Simulation summary

Crystal & Space group & System & experiment & Theory & Remark & Result \\
\hline
intermetallic Pd$_2$Au$_2$Bi & P4/mbm, No. 127 & (100) surface, film 3.6 angstroms in thickness & - & r²SCAN & - & surface energy per unit area 1.15 J m-2 \\
C13H8N3O7Re & P-1 & - & - & r2SCAN+rVV10 & - & distance between the nearest nitrogen and hydrogen atoms 1.02 angstrom; distance between the nearest oxygen and hydrogen atoms 1.03 angstrom; distance between the nearest carbon and hydrogen atoms 1.08 angstrom; distance between the nearest carbon and oxygen atoms 1.15 angstrom; distance between the nearest carbon and nitrogen atoms 1.33 angstrom; C–C nearest-neighbor distance 1.37 angstrom \\
Cs6PbBr8 & R-3 & - & - & r2SCAN+rVV10 & - & number of electrons in occupied 5p states per Cs atom 6.0; occupied Cs 5p band center relative to the valence band maximum -6.82 eV; number of electrons in occupied 6s states per Pb atom 2.0; occupied Pb 6s band center relative to the valence band maximum -6.09 eV; number of electrons in occupied 6p states per Pb atom 1.4; number of electrons in occupied 4p states per Br atom 5.7 \\
rubidium vanadium fluoride (RbVF$_4$) & C2/c, No. 15 & - & - & r2SCAN+U & - & Bader partial charge averaged over Rb sites 0.92 e; Bader partial charge averaged over V sites 2.13 e; Bader partial charge averaged over F sites -0.76 e \\
platinum ruthenium oxide (PtRuO$_4$) & I4$_1$md, No. 109 & - & - & r²SCAN & - & maximum spin moment within an atomic sphere 0.90 μB; mean spin splitting ⟨ΔE$_s$⟩ of the filled bands (topmost 1 eV) 0.119 eV; average spin splitting in the lowest 1 eV of unoccupied states 0.091 eV; energy difference E$_{non}$-AM − E$_{AM}$ between the most stable non-altermagnetic and altermagnetic orders 16 meV per magnetic atom \\
CuPt & Pmma & - & - & LDA & - & density of states within about 0.2 eV of the Fermi energy 0.878 states/eV per atom \\
Sc2Pt2In & P4/mbm & - & - & r²SCAN & metallic, and in good metals electrons carry most of the heat & Pugh's ratio B/G 2.86; longitudinal wave speed c$_L$ 4.22 km s⁻¹; sound velocity v$_T$ (shear mode) 2.06 km s⁻¹; v$_m$ 2.31 km s⁻¹; Debye temp. 258 K; minimum lattice thermal conductivity 0.65 W m⁻¹ K⁻¹ \\
GaAl3N4 & P-4m2 & - & Al0.75Ga0.25N (alloy, wurtzite, P63mc): band gap = 5.25 eV (film, 300 K, deep-UV photoluminescence) & sX-LDA & - & computed energy gap 4.21 eV \\
intermetallic Y$_4$Pt$_2$Ga$_5$ & P2/m, No. 10 & - & - & r²SCAN & - & Bader partial charge averaged over Y sites 1.65 e; Bader partial charge averaged over Pt sites -1.62 e; Bader partial charge averaged over Ga sites -0.67 e \\
ZrSiTe$_4$ & Cmc2$_1$, No. 36 & 300 K & - & r2SCAN+rVV10 & - & lattice thermal conductivity along the a axis within a single 100 nm grain 5.6 W m⁻¹ K⁻¹; lattice thermal conductivity κ$_L$ of an individual 100 nm crystallite along the b axis 0.52 W m⁻¹ K⁻¹; lattice contribution to the thermal conductivity along c within one grain of size 100 nm 1.7 W m⁻¹ K⁻¹ \\
Ir$_4$SiP & P4/mmm, No. 123 & - & - & r²SCAN & - & electron-phonon resistivity at 300 K 6.7 micro-ohm cm \\
Ca4UN4 & C2/m & - & - & r²SCAN & - & heat of formation -1.33 eV per atom \\
barium copper oxide (BaCu$_2$O$_2$) & I4$_1$/amd, No. 141 & Ba$_\text{i}$ & - & HSE06 & further charges may be stable & (+/2+) defect level above the top of the valence band 2.49 eV; (+/2+) defect level below the bottom of the conduction band 0.09 eV; (0/+) defect level above the top of the valence band 2.56 eV; (0/+) defect level below the bottom of the conduction band 0.02 eV \\
Pnma calcium zirconate (100)/Pm$\bar{3}$m FeCo(110) & - & - & - & r2SCAN+rVV10 & an idealized interface; this method failed its lab check & ion-relaxed inverse interfacial capacitance C$_i$⁻¹ -1.0 m²/F; excess equivalent oxide thickness Δt$_{eq}$ with ions relaxed in the field -0.4 angstrom \\
intermetallic La$_5$Sc$_4$ & I4/mmm, No. 139 & - & - & r²SCAN & - & Sc magnetic moment 0.41 μB \\
RbNI & P2$_1$/c, No. 14 & - & - & r2SCAN+rVV10 & - & zz component of the Rb electric-field-gradient tensor in its principal axis system 1.66 ×10²¹ V/m²; EFG asymmetry parameter η at the Rb site 0.28; unsigned quadrupole coupling constant (QCC) of Rb 5.35 MHz; highest Rb NQR frequency 2.71 MHz; zz component of the N electric-field-gradient tensor in its principal axis system -11.2 ×10²¹ V/m²; EFG asymmetry parameter η at the N site 0.00 \\